{"formula": "C12H12HoNaO12", "sg": "C2221", "xc": "r2SCAN+rVV10", "cell volume per atom [Å³/atom]": 9.9}
{"formula": "Ni₃Pd₃Se₈", "sg": "R-3m", "xc": "DFT-r2SCAN", "cell volume per atom [Å³/atom]": 19.2}
{"formula": "Ba₂BiCaO₆", "sg": "R-3", "xc": "r2SCAN+D3(BJ)", "cell volume per atom [Å³/atom]": 16.0}
{"formula": "Cs₄Pd", "sg": "Im-3m", "xc": "r2SCAN+rVV10", "cell volume per atom [Å³/atom]": 64.2}
{"formula": "rhombohedral AgBiSe₂", "measured": "volume = 24.77 Å³/atom (diffraction)", "xc": "DFT-r2SCAN", "cell volume per atom [Å³/atom]": 24.9}
{"formula": "Na2SeO4", "sg": "Cmcm", "case": "+0.75% uniaxial strain along [010]", "measured": "unstrained Na2SeO4 (Fddd): volume = 13.94 Å³/atom (diffraction)", "xc": "DFT-r2SCAN", "cell volume per atom [Å³/atom]": 13.7}
{"formula": "NSnSr₂Zn", "sg": "P2₁/m", "xc": "r2SCAN+rVV10", "cell volume per atom [Å³/atom]": 25.1}
{"formula": "BaP₄Ru₄Sr", "sg": "Cmmm", "xc": "MS-B86bl", "cell volume per atom [Å³/atom]": 19.4}
{"formula": "CuF₂La₂N₂", "sg": "I4/mmm", "xc": "DFT-r2SCAN", "cell volume per atom [Å³/atom]": 14.9}
{"formula": "ScRuSb", "sg": "P42/mmc", "xc": "DFT-r2SCAN", "cell volume per atom [Å³/atom]": 20.7}
{"formula": "BiO₈TaTi₂", "sg": "C2/m", "xc": "DFT-r2SCAN", "cell volume per atom [Å³/atom]": 12.8}
{"formula": "BaCaSi", "sg": "Pnma", "xc": "DFT-r2SCAN", "cell volume per atom [Å³/atom]": 33.1}
{"formula": "F₇Mn₆O₅", "sg": "Amm2", "xc": "r2SCAN+U", "cell volume per atom [Å³/atom]": 11.4}
{"formula": "RhPu2N2", "sg": "I4/mmm", "xc": "DFT-r2SCAN", "cell volume per atom [Å³/atom]": 15.1}
{"formula": "O₆ScSr₂Ti", "sg": "C2/m", "xc": "DFT-r2SCAN", "cell volume per atom [Å³/atom]": 12.8}
{"formula": "In₃Se", "sg": "R-3m", "xc": "DFT-r2SCAN", "cell volume per atom [Å³/atom]": 26.8}
{"formula": "C₂H₇N₃S₂", "sg": "P-1", "case": "at 3 GPa", "xc": "HSE06+D3(BJ)", "cell volume per atom [Å³/atom]": 8.6}
{"formula": "Ba3MgO", "sg": "Pm-3m", "xc": "DFT-r2SCAN", "cell volume per atom [Å³/atom]": 35.1}
{"formula": "NiPtSi₄", "sg": "R-3m", "xc": "DFT-PBEsol", "cell volume per atom [Å³/atom]": 14.6}
{"formula": "CaO₈Pd₄", "sg": "R-3m", "xc": "DFT-HSE06", "cell volume per atom [Å³/atom]": 14.1}
{"formula": "GeLa₂Se", "sg": "C2/c", "xc": "r2SCAN+rVV10", "cell volume per atom [Å³/atom]": 29.6}
{"formula": "SrZnCr(PO4)2", "sg": "P-1", "xc": "r2SCAN+U", "cell volume per atom [Å³/atom]": 11.9}
{"formula": "AgF₆Tc", "sg": "R-3", "xc": "DFT-r2SCAN", "cell volume per atom [Å³/atom]": 14.3}
{"formula": "GeN₂Ti₄Zn", "sg": "P-6m2", "xc": "DFT-r2SCAN", "cell volume per atom [Å³/atom]": 12.9}